Computed values

formula & method & remark & result & lab value \\
\hline
CaIrO3-type MgGeO$_3$ & GLLB-SC & - & computed band gap 5.29 eV & MgGeO3 (Pbca): optical gap 5.68 eV (polycrystal, 295 K, diffuse reflectance) \\
a-B$_{0.8}$La$_{0.2}$O$_{1.5}$ deposited on GaN & DFT (r2SCAN) & a learned potential made the glass & dielectric layer mass density 3.041 g/cm3; gate dielectric optical permittivity ε$_{opt}$ 2.579 & - \\